DFT results

r2SCAN+U+rVV10 gives PdFeBr6 (C2/m) an electron effective mass of 0.89 electron masses. r2SCAN+rVV10 predicts that sodium hexabromorhenate (P-31m) has a largest atomic moment of 1.99 μB, a magnetisation of 0.00 T and a lead of parallel spins over the best other order of -12 meV per magnetic atom. r2SCAN with HSE06 band edges predicts that N replacing O (N_O) in SrSc2Se4O12 (P-1) (site 2i at 0.28 0.02 0.68) has a zero phonon line (electron capture at charge 0) of 3.80 eV, a relaxation energy (electron capture at charge 0) of 1.18 eV, a mean phonon energy (electron capture at charge 0) of 56 meV, a classical barrier to nonradiative capture (electron capture at charge 0) of 1.45 eV, an emission peak if radiative (electron capture at charge 0) of 2.62 eV and an emission width at 300 K (electron capture at charge 0) of 0.68 eV. AM05 gives Bi2CuK4Rb (R-3m) (remark: doubtful: the gap is so narrow that the bands may be inverted) a hole mass (harmonic mean over directions) of 0.697 m_e. DFT (r2SCAN) gives Sn2BeSi2O7 (P-421m) a static dielectric constant of 17.0. DFT (r2SCAN) gives the (210) surface of TiVP (Pnma) (ending in P over Ti) a surface energy of 2.15 J/m². r2SCAN+rVV10 predicts that P-3m1 SrMg2Sb2(10-11) on Pmn21 Te2SO7(010) has a work of separation of 0.288 J/m², a shortest distance across of 2.05 Å and an interface dipole of -0.812 eV. r2SCAN+rVV10 gives CaNd2Te4 (I-42d) a formation energy of -1.76 eV per atom. DFT (PBEsol) gives a Ni2MgH3(110) slab (Cmce) (4.0 Å film) a surface energy of 1.12 J/m². r2SCAN+rVV10 gives YbCaBr4 (Cmmm) an electron mass (along c) of 0.42 m_e, an electron mass (along b) of 0.57 m_e and an electron mass (along a) of 1.4 m_e. HSE06 + SOC predicts that mobile electrons in α-SrGeP2O8 has a highest power factor over relaxation time (with a coefficient of at least 100 microvolt per K, 300 K) of 3.3 ×10¹⁰ W/(m K² s) and a highest power factor over relaxation time (with a coefficient of at least 100 microvolt per K, 600 K) of 11 ×10¹⁰ W/(m K² s). DFT (r2SCAN) predicts that Ag8Au2Sn (C2/m) has a mean Bader charge (Ag) of 0.04 e, a mean Bader charge (Au) of -0.32 e and a mean Bader charge (Sn) of 0.31 e. r2SCAN+rVV10 and r2SCAN gives HgReO4 (P21/c) an electron Frohlich coupling of 6.82, a hole Frohlich coupling of 7.93 and a mean longitudinal polar phonon of 23 meV. DFT (r2SCAN) gives SrPtZnGa (R3m) a plasma frequency of 5.11 eV, a rms Fermi velocity of 7.75 ×10⁵ m/s, a resistivity times mean free path of 15.8 ×10⁻¹⁶ Ω m², a lowest plasma frequency of 2.64 eV, a highest plasma frequency of 5.97 eV and a resistivity times mean free path along best axis of 12.0 ×10⁻¹⁶ Ω m². r2SCAN + SOC predicts that mobile electrons in Ni4ZrHf2Sb4 (I-42m) (remark: The undoped crystal's own electrons and holes change the coefficient by 10 μV/K or more up to 10¹⁸ per cm³ at 600 K and up to 10¹⁹ at 900 K, and the second set's often at heavier doping and lower temperature too. Those values hang on the gap, and on giving electrons and holes the same relaxation time. HSE06 gives these bands a gap of 0.87 eV) has a Seebeck coefficient at 300 K (doping 1e+18 per cm³) of -579 μV/K, a Seebeck coefficient at 300 K (doping 1e+19 per cm³) of -381 μV/K, a Seebeck coefficient at 300 K (doping 1e+20 per cm³) of -192 μV/K and a Seebeck coefficient at 300 K (doping 1e+21 per cm³) of -62 μV/K. DFT (r2SCAN) predicts that Y3Ni2Ge4 (C2/m) has an elastic constant (C11) of 148 GPa, an elastic constant (C12) of 92.3 GPa, an elastic constant (C13) of 50.2 GPa, an elastic constant (C22) of 193 GPa, an elastic constant (C23) of 44.0 GPa and an elastic constant (C33) of 217 GPa. DFT (r2SCAN) predicts that PdIr2La4 (C2/m) has a states at the Fermi level per eV per atom of its element (La 5d) of 0.87, a states at the Fermi level per eV per atom of its element (La 4f) of 0.082, a states at the Fermi level per eV per atom of its element (Ir 5d) of 0.17 and a states at the Fermi level per eV per atom of its element (Pd 4d) of 0.12. r2SCAN shifted to the HSE06 gap predicts that RuScH3 (Cmc21) has a refractive index at 589 nm (along a) of 4.25, a refractive index at 589 nm (along b) of 4.36 and a refractive index at 589 nm (along c) of 4.35. HSE06+D3 gives AlAsGeSe (P3m1) (on the lattice of AlAsSiSe) (remark: without LO-TO splitting) a highest zone-center phonon of 432 cm⁻¹. r2SCAN+rVV10 with HSE06 band edges gives O on Se's site in Mg2P2Se6 (R-3) (in the growth that favours it most) (remark: further charges may be stable) a formation energy with Fermi level at valence band top (charge 0) of 1.01 eV. r2SCAN+rVV10 gives Zn2LaSb2 (P-3m1) a unscreened plasma energy of free electrons of 3.72 eV, a least unscreened plasma energy over polarisations of 1.24 eV, a lowest plasmon of 13.86 eV, a sunlight absorbed by an opaque piece of 53 %, a daylight through a 10 nm film of 27 % and a width of hyperbolic range of 0.35 eV. r2SCAN+rVV10 gives AgReCl4 (P-1) a formation energy of -0.80 eV per atom. DFT (r2SCAN) gives Pt2Ni5 (C2/m) an elastic constant (C46) of 0.1 GPa. When IrSi (Pnma) is measured, the formation enthalpy is -129 kJ/mol. optB86b-vdW gives MnP-type IrSi (Pnma) a formation energy of -0.65 eV per atom.